Formula  Symmetry  Case  observed  Method  Remark  Result
SnBr₂ (tin dibromide)  C2/m  +0.75% axial strain in the [100] direction  unstrained SnBr2 (Pnma): band gap = 3.5 eV (single crystal, 300 K, optical absorption)  mBEEF  -  calculated electronic band gap 2.29 eV
intermetallic Pu₂Ir₃Zn  R3̄m  -  -  r²SCAN  -  unscreened plasma frequency 2.35 eV; √⟨v_F²⟩ 1.72 ×10⁵ m/s; product of electrical resistivity ρ and carrier mean free path λ 17.5 ×10⁻¹⁶ Ω m²; lowest free-carrier plasma energy 2.27 eV; maximum plasma frequency 2.50 eV; figure of merit ρλ along the optimal transport axis 16.4 ×10⁻¹⁶ Ω m²
Cu₂InAlSe₂S₂  C2  mobile holes (h⁺)  -  r2SCAN+SOC  The undoped crystal's own electrons and holes change the coefficient by 10 μV/K or more up to 10¹⁸ per cm³ at 900 K, and the second set's often at heavier doping and lower temperature too. Those values hang on the gap, and on giving electrons and holes the same relaxation time. r2SCAN usually makes a gap too narrow. HSE06 gives these bands a gap of 1.71 eV  Seebeck coefficient S at T = 900 K and doping concentration 1e+18 cm⁻³ 323 uV/K; Seebeck coefficient S at T = 900 K and doping concentration 1e+19 cm⁻³ 588 uV/K; Seebeck coefficient S at T = 900 K and doping concentration 1e+20 cm⁻³ 398 uV/K; Seebeck coefficient S at T = 900 K and doping concentration 1e+21 cm⁻³ 207 uV/K
AgVI4  C2/m  -  -  r2SCAN+U+rVV10  -  density of states at the Fermi energy including spin-orbit interaction 0.62 per eV per atom